K4AgZn3F12 (space group #229) was studied in r2SCAN meta-GGA, where its magnetization M equals 0.00 μB/atom.
Sc4HfN4 (space group #12) was studied in r2SCAN meta-GGA, where its magnetization M equals 0.00 μB/atom.
Within TPSS, Mn2CoZn (space group #99) is found to have a magnetization M of 1.83 μB/atom.
ScAlSiO5 (space group #61) was studied in r2SCAN meta-GGA, where its magnetization M equals 0.00 μB/atom.
Within r2SCAN meta-GGA, Al7BN8 (space group #8) is found to have a magnetization M of 0.00 μB/atom.
Mn2CoAl (space group #216) was studied in r2SCAN meta-GGA, where its magnetization M equals 0.49 μB/atom. Measurements on it find a net moment of 0.482 μB/atom (on a polycrystal).
Na2CdMnCl6 (space group #146) was studied in r2SCAN meta-GGA, where its magnetization M equals 0.50 μB/atom.
Within HSE06 hybrid DFT, Ca2Co3Au (space group #166) is found to have a magnetization M of 0.73 μB/atom.
Sr7Mo4O19 (space group #12) was studied in HSE06 hybrid DFT, where its magnetization M equals 0.00 μB/atom.
Within r2SCAN meta-GGA, Tl3Cu4USe6 (space group #14) is found to have a magnetization M of 0.00 μB/atom.
Within DFT (PBEsol), CoCuAl(100) (space group #11) (15.4 Å film) is found to have a magnetization M of 0.43 μB/atom.
Within r²SCAN+rVV10, Ba2YInTe5 (space group #36) is found to have a magnetization M of 0.00 μB/atom.
SrBeNpN3 (space group #11) was studied in r2SCAN meta-GGA, where its magnetization M equals 0.00 μB/atom.
Within r²SCAN+rVV10, PaSeBr (space group #59) is found to have a magnetization M of 0.00 μB/atom.
CsRbHfWB2O9 (space group #5) was studied in r2SCAN meta-GGA, where its magnetization M equals 0.00 μB/atom.
Mn2Fe5Pt3 (space group #10) was studied in DFT (PBEsol) (remark: doubtful), where its magnetization M equals 0.86 μB/atom.